First-principles data

Calculations on intermetallic CaLaPt₄ in C2/m, #12 with r2SCAN+SOC yield a cell volume per atom of 22 Å3/atom. Calculations on Mg6SnO8 in Fm-3m (-0.75% biaxial strain in the (001) plane) with GGA-PBEsol yield a cell volume per atom of 10 Å3/atom. Measurements on BiTe (Fm-3m) find a volume of 33.85 Å³/atom (diffraction). Calculations on bismuth telluride (BiTe) in Fm3̄m, #225 with OFR2 yield a cell volume per atom of 33 Å3/atom. With r²SCAN, we obtain for intermetallic TiZnIn₂ in P4/mmm, #123 a cell volume per atom of 19 Å3/atom. Calculations on intermetallic Mg₄Sc₆HfZr in I4/mmm, #139 (ε_biax = -2% in the (001) plane) with HSE yield a cell volume per atom of 23 Å3/atom. Calculations on zirconium nitride (Zr₃N₂) in R3̄m, #166 (external pressure of 1.5 GPa) with HSE yield a cell volume per atom of 14 Å3/atom. In experiments on Na2O (Fm-3m), the volume is 14.25 Å³/atom (diffraction). Calculations on sodium oxide (Na₂O) in P3̄m1, #164 with B3PW91 yield a cell volume per atom of 21 Å3/atom. Calculations on Y2NiGa in P21/m with r²SCAN yield a cell volume per atom of 22 Å3/atom. Calculations on TlNO₂ in P3₁21, #152 (ε_biax = +1.2% in the (0001) plane) with SG4 yield a cell volume per atom of 17 Å3/atom. With r²SCAN, we obtain for manganese nickel phosphide (MnNiP₂) in Pmn2₁, #31 a cell volume per atom of 12 Å3/atom. With r2SCAN+rVV10, we obtain for holmium telluride (Ho₂Te₃) in Fddd, #70 a cell volume per atom of 34 Å3/atom. Calculations on strontium lanthanum gallium oxide (SrLaGaO₄) in I4mm, #107 with r²SCAN yield a cell volume per atom of 13 Å3/atom. With HSE06+D3, we obtain for BONH₂ in P2₁/c, #14 a cell volume per atom of 8 Å3/atom. When SrGa2Te4 (Cccm) is measured, the volume is 32.54 Å³/atom (diffraction). Calculations on SrGa2Te4 in Cccm with r2SCAN+rVV10 yield a cell volume per atom of 33 Å3/atom. With r²SCAN, we obtain for intermetallic NbTcAl in P4/nmm, #129 a cell volume per atom of 15 Å3/atom. Calculations on BaIrPtS₂O₄ in C2, #5 with GGA-PBEsol (remark: doubtful) yield a cell volume per atom of 17 Å3/atom. With r2SCAN+SOC, we obtain for intermetallic Pt₂AgAu in P2/m, #10 a cell volume per atom of 16 Å3/atom. Calculations on sodium copper uranium chloride (NaCu₂UCl₈) in P1̄, #2 with r2SCAN+U yield a cell volume per atom of 27 Å3/atom. With r2SCAN+rVV10, we obtain for intermetallic Pt₂Cu₃ in R3̄m, #166 a cell volume per atom of 13 Å3/atom. Calculations on intermetallic NiPd₅Cu₂ in Pbam, #55 with r²SCAN yield a cell volume per atom of 14 Å3/atom. Calculations on NbWAl6 in C2/m with GGA-PBEsol yield a cell volume per atom of 15 Å3/atom. With BEEF-vdW, we obtain for TiZrSSe₃ in P3m1, #156 a cell volume per atom of 25 Å3/atom. Calculations on intermetallic AuInSn in P4₂/mmc, #131 with optB86b-vdW yield a cell volume per atom of 25 Å3/atom. Calculations on intermetallic V₂FePt₃ in Cmmm, #65 with r²SCAN yield a cell volume per atom of 14 Å3/atom. With LAK, we obtain for AgPd in I41/amd a cell volume per atom of 18 Å3/atom. With r2SCAN+rVV10, we obtain for C7H5BrO2 in P21/c a cell volume per atom of 10 Å3/atom. With r²SCAN, we obtain for Ag2IrGa in Amm2 a cell volume per atom of 16 Å3/atom. With PET-OMat-S (machine-learned potential), we obtain for intermetallic WAl₂Cu in P4/mmm, #123 a cell volume per atom of 14 Å3/atom. Calculations on SnMgSeTe in P6₃mc, #186 with r2SCAN+rVV10 yield a cell volume per atom of 31 Å3/atom. Calculations on C18H17NO4 in P-1 with r2SCAN+rVV10 yield a cell volume per atom of 9 Å3/atom. Calculations on Ge₅Si₄C in Imm2, #44 (external pressure of 10 GPa) with GGA-PBEsol yield a cell volume per atom of 17 Å3/atom. With r²SCAN, we obtain for intermetallic NiCu in Pmmn, #59 a cell volume per atom of 11 Å3/atom.